{"formula": "Ba2SiTe2S2", "sg": "No. 11", "xc": "HSE06", "electronic permittivity": 5.38, "refractive index": 2.32, "birefringence": 0.100, "reflectance below the gap": 0.158, "electronic polarisability [Å³ per formula unit]": 31.1}
{"formula": "Co5InAl4", "sg": "No. 123", "xc": "r2SCAN", "electrons per atom (filled shells, Co 3d)": 8.1, "band centre from the Fermi level (filled shells, Co 3d) [eV]": -1.86, "electrons per atom (filled shells, In 5s)": 1.0, "band centre from the Fermi level (filled shells, In 5s) [eV]": -7.00, "electrons per atom (filled shells, In 5p)": 2.4, "band centre from the Fermi level (filled shells, In 5p) [eV]": -4.31}
{"formula": "SrYCuTe3", "sg": "No. 63", "xc": "r2SCAN + spin-orbit coupling", "remark": "The undoped crystal's own electrons and holes change the coefficient by 10 μV/K or more up to 10¹⁹ per cm³ at 900 K, and the second set's often at heavier doping and lower temperature too. Those values hang on the gap, and on giving electrons and holes the same relaxation time. r2SCAN usually makes a gap too narrow. HSE06 gives these bands a gap of 0.97 eV", "undoped conductivity over relaxation time (600 K) [×10¹⁸ per Ω m s]": 0.0056, "undoped conductivity over relaxation time (900 K) [×10¹⁸ per Ω m s]": 0.089}
{"formula": "Sn25Sb2S51", "sg": "No. 143", "xc": "HSE06+D3", "magnetic moment [μB/atom]": 0.00}
{"formula": "Fe4Pd15Sn", "sg": "No. 123", "xc": "r2SCAN", "volume [Å³/atom]": 14.7}
{"formula": "K2TiBr2Cl4", "sg": "No. 139", "xc": "HSE06", "calculated band gap [eV]": 2.96}
{"formula": "alpha-quartz GeO2", "case": "v_Ge–F_O center", "xc": "HSE06", "remark": "F_O–v_Ge can rearrange into a lower defect; v_Ge can rearrange into a lower defect", "binding energy (positive if they attract) (F_O(+1) + v_Ge(-1) → F_O–v_Ge(0)) [eV]": 3.35, "binding energy (positive if they attract) (F_O(+1) + v_Ge(-2) → F_O–v_Ge(-1)) [eV]": 3.68}
{"formula": "ScCr2B6", "sg": "No. 71", "xc": "r2SCAN", "mean Bader charge (Sc) [e]": 1.65, "mean Bader charge (Cr) [e]": 0.93, "mean Bader charge (B) [e]": -0.59}
{"formula": "AlVO(BO3)", "sg": "No. 62", "xc": "PBEsol+DMFT at 600 K", "magnetic ions' share of the states at the poorer edge of the gap by DMFT, taken as 0 if there is no gap or a wide band sets it [%]": 16}
{"formula": "Cu2ZnO4", "sg": "No. 88", "xc": "r2SCAN", "mean phonon frequency (Cu) [cm-1]": 277, "mean phonon frequency (Zn) [cm-1]": 167, "mean phonon frequency (O) [cm-1]": 449}
{"formula": "ZnTcO3", "sg": "R3c", "case": "temperature: 300", "xc": "HSE06", "share of the heat-carrying phonons' scattering that is by four-phonon collisions at 300 K by the Boltzmann equation in HSE06 [%]": 25.5, "free path beyond which half of the heat is carried at 300 K by the Boltzmann equation in HSE06 [nm]": 19.9}
{"formula": "Sr3La2UAs6", "sg": "No. 12", "xc": "r2SCAN+rVV10", "mean Bader charge (Sr) [e]": 1.43, "mean Bader charge (La) [e]": 1.67, "mean Bader charge (U) [e]": 1.76, "mean Bader charge (As) [e]": -1.56}
{"formula": "NH4Cu(HSeO3)2Cl", "sg": "Pnma", "xc": "r2SCAN+U", "volume [Å³/atom]": 11.6}
{"formula": "CrB-type NbB", "sg": "No. 63", "xc": "PET-OMat-S (machine-learned potential)", "lowest optical phonon at the zone centre (negative if imaginary) [cm⁻¹]": 216.3}
{"formula": "YIr2P2", "sg": "No. 129", "xc": "r2SCAN", "remark": "metallic, and in good metals electrons carry most of the heat", "bulk over shear modulus": 2.77, "longitudinal sound speed [km/s]": 5.19, "transverse sound speed [km/s]": 2.56, "mean sound speed [km/s]": 2.88, "Debye temperature [K]": 340, "minimum lattice thermal conductivity [W/(m K)]": 0.90}
{"formula": "Nb2CoPd5", "sg": "No. 115", "case": "double counting: fixed, bands: r2scan, kelvin: 600", "xc": "r2SCAN+DMFT at 600 K with a fixed double counting", "magnetic ions' share of the states at the poorer edge of the gap by DMFT, taken as 0 if there is no gap or a wide band sets it [%]": 0.00}
{"formula": "Cd2SnMgO4", "sg": "No. 44", "xc": "r2SCAN", "calculated band gap [eV]": 0.55}
{"formula": "Cu3AsS4", "sg": "Pm", "xc": "PET-OMAD-S (machine-learned potential)", "volume [Å³/atom]": 18.0, "measured": "Cu3AsS4 (Pmn21): volume 18.27 Å³/atom (diffraction)"}
{"formula": "VRuGa", "sg": "No. 107", "case": "Mn_V center, sublattice concentration 1/9", "xc": "PBEsol", "substitution energy [eV]": 0.53}
{"formula": "SbSeCl", "sg": "No. 12", "xc": "HISS+SOC", "calculated band gap [eV]": 1.69}
{"formula": "Ca4HoO(BO3)3", "sg": "No. 8", "xc": "r2SCAN shifted to the HSE06 gap", "refractive index at long wavelengths": 1.71, "electronic permittivity": 2.92, "refractive index at 589 nm": 1.73, "birefringence at long wavelengths": 0.030, "birefringence at 589 nm": 0.031, "Abbe number": 60}
{"formula": "TaPd2Pt4", "sg": "No. 12", "xc": "r2SCAN", "mean Bader charge (Ta) [e]": 1.79, "mean Bader charge (Pd) [e]": -0.22, "mean Bader charge (Pt) [e]": -0.34}
{"formula": "BaPtAs2", "sg": "No. 63", "xc": "r2SCAN", "mean interband ε2 from 800 to 2500 nm": 24}
{"formula": "Ga3AsTeSe2", "sg": "No. 8", "case": "at 600 kelvin", "xc": "r2SCAN+rVV10", "frequency below which heat is carried (50%) [cm-1]": 43, "frequency below which heat is carried (90%) [cm-1]": 91}